formula & symmetry & theory & remark & result & lab value \\
\hline
MgCuNa$_2$Br$_5$ & No. 36 & DFT-HSE06 & - & calculated least direct gap 3.36 eV; calculated band gap with spin-orbit coupling 3.35 eV & - \\
A-site-ordered perovskite Cr$_4$Mn$_3$LaO$_{12}$ & - & r2SCAN+U & - & calculated least direct gap 1.87 eV & - \\
ZnAg$_4$S$_3$ & No. 1 & r2SCAN+rVV10 & - & calculated least direct gap 1.17 eV & - \\
Sb$_2$TeS$_2$ & No. 166 & HSE06+D3 & - & calculated least direct gap 1.21 eV; density 5.65 g/cm³; energy above competing phases 115 meV/atom & - \\
ScGaO3 & R-3 & DFT-HSE06 & - & calculated least direct gap 6.29 eV & - \\
K2DyPuO6 & Fm-3m & DFT-HSE06 & 4f levels left out & calculated least direct gap 3.20 eV & - \\
Ba$_3$PbS$_4$O$_{16}$ & No. 6 & DFT-r2SCAN & - & calculated least direct gap 5.57 eV; calculated band gap with spin-orbit coupling 4.59 eV & - \\
PuBr$_2$Cl$_4$ & No. 12 & DFT-HSE06 & - & calculated least direct gap 1.10 eV & - \\
Pd$_2$S$_3$ & No. 59 & DFT-HSE06 & - & calculated least direct gap 1.22 eV; calculated band gap with spin-orbit coupling 1.06 eV & - \\
antiperovskite Sr3SbN & Pm-3m & GW (G0W0@r2SCAN) & - & calculated least direct gap 1.17 eV; quasiparticle weight at valence top 0.72; quasiparticle weight at conduction bottom 0.77; calculated band gap with spin-orbit coupling 1.13 eV; calculated least direct gap with spin-orbit coupling 1.13 eV & band gap = 1.15 eV (powder, diffuse reflectance) \\
SnCd$_3$Na$_2$O$_6$ & No. 12 & DFT-HSE06 & - & calculated least direct gap 2.40 eV; calculated band gap with spin-orbit coupling 2.27 eV & - \\
PbAgNaBr$_4$ & No. 74 & r2SCAN+rVV10 & - & calculated least direct gap 3.23 eV; calculated band gap with spin-orbit coupling 2.64 eV & - \\